Computed values

Task: estimate the HSE06 result for Be on B's site next to a vacancy of B in h-BN (P63/mmc) (remark: Be_B–v_B(-4) may not be converged; Be_B–v_B can rearrange into a lower defect).
Answer: total spin moment for q = -4 0 Bohr magnetons

Q: What does PBEsol+D3(BJ) give for CdSnO3 (R-3c) (+2% biaxial strain in the (0001) plane)?
A: The calculated minimum direct energy gap is 0.558 eV.
Experiment gives unstrained CdSnO3 (Pnma) a band gap of 3.0 eV (powder).

Q: What does PBEsol give for Ag2HgSiSTe3 (Cm) (remark: without LO-TO splitting)?
A: The highest phonon wavenumber at q = 0 (without LO–TO splitting) is 499 cm^-1.

Q: What does r²SCAN give for CoMnB (Pmma)?
A: The magnetization M is 1.32 μ_B/atom.

Task: estimate the r2SCAN+rVV10 with HSE06 band edges result for Pm-3m KMgH3(110) on Fd-3m ZnGa2O4(110).
Answer: ΔEv (KMgH3 relative to ZnGa2O4) 0.69 eV and ΔEc (KMgH3 relative to ZnGa2O4) -0.12 eV

Task: estimate the r2SCAN+rVV10 result for YHfLaON glass (16.4 at.% Y, 16 at.% Hf, 9.7 at.% La, 31.9 at.% O and 26.1 at.% N) (remark: a learned potential made the glass).
Answer: electronic dielectric constant 5.29 and static dielectric constant (electronic + ionic) 23.1

Q: What does r²SCAN give for Ir8Nb (I4/mmm)?
A: The EFG tensor eigenvalue Vzz for Nb is -0.81 ×10²¹ V/m², the η of the EFG at Nb is 0.00, the abs(CQ) for Nb is 6.25 MHz and the Nb NQR frequency ν_NQR (highest line) is 1.04 MHz.

Task: estimate the r²SCAN result for AgCu4Sr2Sb3 (P-4m2).
Answer: ε2 at 0.5 eV excluding the intraband (Drude) term 23, ε2 at 0.75 eV excluding the intraband (Drude) term 12, ε2 at 1 eV excluding the intraband (Drude) term 15, ε2 at 1.25 eV excluding the intraband (Drude) term 17, ε2 at 1.5 eV excluding the intraband (Drude) term 13 and ε2 at 2 eV excluding the intraband (Drude) term 16

Q: What does r²SCAN give for cubic perovskite CsHgF3 (Pm-3m)?
A: The vibrational free energy F_vib at T = 50 K is 24 meV atom⁻¹, the vibrational free energy F_vib at T = 100 K is 17 meV atom⁻¹, the vibrational free energy F_vib at T = 200 K is -10 meV atom⁻¹, the vibrational free energy F_vib at T = 298 K is -48 meV atom⁻¹, the vibrational free energy F_vib at T = 600 K is -208 meV atom⁻¹ and the vibrational free energy F_vib at T = 1000 K is -481 meV atom⁻¹.

Task: estimate the r2SCAN+rVV10 result for BaCaAs2 (P-6m2) (at 600 K).
Answer: lattice thermal conductivity along the a axis within a single 100 nm grain 1.6 W/m·K, lattice contribution to the thermal conductivity along b within one grain of size 100 nm 1.6 W/m·K and lattice thermal conductivity κL of an individual 100 nm crystallite along the c axis 1.7 W/m·K

Q: What does r²SCAN give for CrVC (P2_1/c)?
A: The abs(CQ) for Cr is 11.0 MHz, the Cr NQR frequency ν_NQR (highest line) is 5.74 MHz, the EFG tensor eigenvalue Vzz for C is 0.49 ×10²¹ V/m² and the η of the EFG at C is 0.82.

Task: estimate the r2SCAN+rVV10 result for WO2F2 (Cmcm).
Answer: calculated Eg (direct) 4.49 eV and calculated Eg (with SOC) 3.03 eV

Q: What does r2SCAN+rVV10 shifted to the HSE06 gap give for CeSrLi2Cl8 (P2/m)?
A: The calculated optical absorption onset relative to Eg is 0.13 eV, the photon energy hν at the 10 per micron onset of direct absorption is 3.18 eV, the α_dir(589 nm) is 0.00 per μm and the theoretical maximum power conversion efficiency of a 0.5 μm thick solar cell from direct absorption is 7.2 %.

Q: What does r2SCAN+rVV10 give for monoclinic MoO2(010) on top of CdTe(100) (remark: this method failed a lab check: work of separation)?
A: The separation work is 0.65 J m⁻².

Q: What does DD-RSH-CAM with spin-orbit coupling give for Ca2Sb2S5 (P2_1/c)?
A: The calculated smallest vertical gap relative to the band gap Eg, both from DD-RSH-CAM is 0.00 eV.

Q: What does HSE06 give for a Nb_i center in sulvanite-type NbCu3S4?
A: The (1+/2+) level relative to the valence band maximum is 0.73 eV, the (1+/2+) level's depth below the conduction band minimum is 1.90 eV, the (0/1+) level relative to the valence band maximum is 1.97 eV, the (0/1+) level's depth below the conduction band minimum is 0.65 eV, the (1-/0) level relative to the valence band maximum is 2.44 eV and the (1-/0) level's depth below the conduction band minimum is 0.19 eV.

Q: What does r²SCAN give for Fe2Mn3Ge3 (P6_3/mcm)?
A: The EFG tensor eigenvalue Vzz for Ge is 7.85 ×10²¹ V/m², the η of the EFG at Ge is 0.20, the abs(CQ) for Ge is 37.2 MHz and the Ge NQR frequency ν_NQR (highest line) is 6.18 MHz.

Task: estimate the r²SCAN result for Y3MgCu2 (P4/mmm).
Answer: L* 78, color coordinate a* -3, CIELAB b* (+ yellow, − blue) 6 and chroma in the CIE L*a*b* colour space 7

Q: What does LAK give for filled skutterudite Fe4CeP12 (Im-3)?
A: The atomic volume is 14.1 Å3/atom.

Task: estimate the r²SCAN result for InLaBa3P4 (R3m).
Answer: calculated bandgap 0.44 eV

Task: estimate the DD-r2SCANH with spin-orbit coupling result for ordered Ge0.75Si0.25 (I-42d).
Answer: calculated bandgap 0.95 eV

Task: estimate the optPBE-vdW result for ZnNa2GeS3Te (Cm) (cell parameters taken from Ag2ZnGeS3Te).
Answer: calculated minimum direct energy gap 0.947 eV

Q: What does anisotropic Eliashberg theory in r2SCAN give for Ga4Ti2Zr (I4/mmm)?
A: The anisotropic Eliashberg Tc (r2SCAN, with any spin-orbit correction) is 0.7 K.

Q: What does r2SCAN+rVV10 with HSE06 band edges give for an Ag2F(01-11) contact on La2O2Te(103) (remark: this method failed a lab check: a barrier's change between two metals on one substrate)?
A: The barrier height ΦBn is 2.10 eV and the barrier height ΦBp is 0.520 eV.

Task: estimate the r²SCAN result for a Nb_V center in AgVZr (P4/nmm) (substituted fraction x = 1/8).
Answer: substitutional energy 0.13 eV

Q: What does r2SCAN+rVV10 give for MnFeS2 (P-4m2) (at 600 K)?
A: The cutoff frequency for 50% of the phonon heat transport in 100 nm grains is 66 cm^-1 and the cutoff frequency for 90% of the phonon heat transport in 100 nm grains is 152 cm^-1.

Task: estimate the r²SCAN result for Nb3Au2 (I4/mmm).
Answer: % change in a per 1% change in cell volume 0.33 and linear strain along c (%) per 1% increase in volume 0.34

Task: estimate the r²SCAN result for Mn2MgSSe2 (Imm2) (remark: not the ground state).
Answer: atomic volume 24.7 Å3/atom

Task: estimate the WC result for ZnHgCd2S4 (Pmm2).
Answer: calculated minimum direct energy gap 0.812 eV

Task: estimate the r2SCAN+rVV10 result for In2AgAsTe2 (I-4m2).
Answer: density of states effective mass for electrons 0.029 m_0, NC (300 K) 1.2e+17 cm⁻³, CB1–CB2 separation 1.45 eV, hole effective mass 0.43 m_0, hole density-of-states effective mass 1.1 m_0 and 300 K effective density of valence-band states NV 2.9e+19 cm⁻³

Task: estimate the r2SCAN+U result for NpCoCa2O6 (P2_1/c).
Answer: hole effective mass along the b axis 16 m_0, effective hole mass 22° away from the [101] direction 25 m_0 and effective hole mass 12° away from the [10−1] direction 38 m_0

Task: estimate the r²SCAN result for the (010) surface of NiWO4 (P2/c).
Answer: E_vac − E_VBM 6.50 eV